According to LDA, Na2LiRh3O6 (C2/m) has a cell volume per atom of 10.0 A^3/atom.
At the PET-OMat-S (machine-learned potential) level, the (110) half-Heusler NiMnSb surface (6.2 Å film) shows a specific surface energy of 1.20 J/m2.
According to r²SCAN, YZr2TaO8 (No. 42) has a ρ of 6.80 g cm⁻³ and a cohesive energy per atom of 7.46 eV atom⁻¹.
At the r²SCAN+rVV10 level, InSI (Pmmn) shows an exfoliation energy per unit area of 13.2 meV/Å².
According to HSE06@PBE, CdCl2-type cadmium dibromide (+1.5% uniaxial strain along [11-20]) has a theoretical Eg^dir of 3.927 eV. As measured, unstrained CdBr2 (R-3m) has a band gap of 4.5 eV.
At the rev-vdW-DF2 level, the point defect Mo_W (next to 6 Se) in W2Se3Te (No. 156) (1 in 8) shows a substitution energy E_sub of -0.42 eV.
At the PBE level, hexagonal zinc monosulfide (at 2.5 GPa) shows a theoretical VBM–CBM gap of 2.23 eV. Measurements on ZnS (2H, P63mc) at ambient pressure find a band gap of 3.91 eV (2 K, gap at Gamma).
According to PBE+D3(BJ), a sheet of YInCl2 (two layers, turned 180°, Cl over In) has an electronic DOS in a window of about ±0.2 eV centered on the Fermi energy of 0.994 states/eV per atom and a bilayer binding energy of 0.253 J/m2.
At the PBEsol level, W7Nb (No. 200) (remark: doubtful) shows a dimensionless electron–phonon coupling λel-ph of 0.304 and an electron mean free path λ (300 K) of 8.394 nm.
At the r²SCAN level, Ca2RhH6 (No. 99) shows a net magnetization of 0.00 μ_B/atom.
At the r²SCAN, of the electrons alone, at long wavelengths level, AgSr2BiS4 (Cmmm) shows an optical index n of 2.849 and a birefringence of 0.229.
According to PBEsol, MgZn3O4 (No. 215) has a bulk elastic modulus of 139 GPa.
At the PBEsol on HSE06 bands+SOC level, rock-salt BaTe (Fm-3m) (-1% biaxial strain in the (110) plane) shows a μn (directional avg., T = 300 K) of 59.24 cm²/Vs, a mean μe in the strained plane at 300 K of 59.59 cm²/Vs, an electron drift mobility at 300 K, perpendicular to the strain plane of 58.56 cm²/Vs, a directionally averaged hole mobility at 300 K of 42.92 cm²/Vs, a hole mobility at 300 K averaged over directions in the strained plane of 45.79 cm²/Vs and a hole drift mobility perpendicular to the plane of strain (T = 300 K) of 37.17 cm²/Vs.
At the r²SCAN level, DyPd2Si (Pnma) shows a cell volume per atom of 17.4 A^3/atom.
At the r²SCAN level, CaAgBi (No. 194) shows a ρ of 7.23 g cm⁻³, a cohesive energy per atom of 3.02 eV atom⁻¹ and a DOS at the Fermi level of 0.03 per eV per atom.
At the r²SCAN+U level, manganic fluoride (No. 71) shows a ρ of 3.77 g cm⁻³, an energy relative to competing phases of 117 meV atom⁻¹ and a DOS at the Fermi level of 0.22 per eV per atom. As measured, MnF3 (triclinic, distorted rhombohedral, P-1) has a density of 3.66 g/cm³ (powder, X-ray diffraction).
At the PBE+rVV10L level, Ta2Nb3 (No. 166) shows an electronic DOS in a window of about ±0.2 eV centered on the Fermi energy of 1.327 states/eV per atom.
At the LDA level, iridium (No. 227) shows a cell volume per atom of 14.9 A^3/atom. Measurements on Ir (Fm-3m) find a volume of 14.15 Å³/atom (diffraction).
According to PBEsol, A15 Nb3Sb has a longitudinal acoustic velocity (polycrystalline average) of 5.775 km/s, a shear sound speed (polycrystalline) of 3.125 km/s and a ΘD (elastic) of 396.6 K. In experiments on Nb3Sb (Pm-3n), the Debye temperature is 345 K (by calorimetry).
At the r²SCAN level, PtAl5 (P4/mmm) (on the lattice of NiAl5) shows an avg. NN distance rNN of 2.696 Å and an average distance from the Pt site to its 12 nearest neighbors of 2.686 Å.
At the rev-vdW-DF2 level, a sheet of CdI2-type cobalt(IV) oxide (2 layers) shows a cleavage energy of 0.38 J/m2.
According to r²SCAN, Co2NiGe (No. 63) has a maximum local magnetic moment of 1.69 μ_B, a Js of 0.00 T, a Fermi-level spin polarization magnitude of 0.0 % and an E(lowest non-FM order) − E(FM) of -47.4 meV per magnetic atom.
According to PBEsol, MgCdTe2 (P-4m2) has a ρ of 4.815 g cm⁻³, an avg. NN distance rNN of 2.793 Å, a mean nearest-neighbour (NN) distance of cadmium for a coordination number of 4 of 2.814 Å and a mean nearest-neighbour (NN) distance of magnesium for a coordination number of 4 of 2.786 Å.
At the PBEsol level, Cu3In2GaO6 (No. 12) shows a bulk elastic modulus of 144 GPa.